Simulation summary

Nb₃AuB₄ (space group P6̄m2) was studied in isotropic Eliashberg theory in PBEsol, where its superconducting critical temperature Tc from the isotropic Eliashberg equations equals 3.6 K.
In the lab, unstrained GaAs (F-43m) shows a volume of 22.59 Å³/atom (diffraction). Within PBEsol, gallium arsenide (biaxial ε∥ = +3%, (001) plane) is found to have a cell volume per atom of 23 A^3/atom.
Within PBE+U, PtCoO₂ delafossite (biaxial ε∥ = +3%, (0001) plane) is found to have a cell volume per atom of 11 A^3/atom.
Li₂FeCrO₄ (space group R3̄m) was studied in r2SCAN+U, where its largest atomic magnetic moment equals 3.99 μ_B, its magnetisation μ0M equals 0.00 T and its energy of the lowest non-ferromagnetic order relative to the ferromagnetic state equals -3.2 meV per magnetic atom.
cobalt(II) telluride (space group P6₃/mmc) was studied in r2SCAN, where its cell volume per atom equals 19 A^3/atom.
Within r2SCAN, Ti₃AlO (space group Pm3̄m) (non-spin-polarized) is found to have a calculated density of 4.48 g/cm³, an atomisation energy per atom of 5.40 eV per atom and a DOS at the Fermi level of 1.269 per eV per atom.
Cs₂Mg(CO₃)₂ (space group R3̄m) was studied in r2SCAN+rVV10, where its cell volume per atom equals 15 A^3/atom.
K₂PH₂ (space group Cm) was studied in PBEsol, where its heat of formation equals -0.3 eV per atom.